First-principles data

According to r2SCAN+rVV10, CsCl-type PdIn has a ΔHf of -0.6 eV per atom. Measurements on PdIn (Pm-3m) find a formation enthalpy of -122.8 kJ/mol (powder, 320 K, liquid-tin solution calorimetry).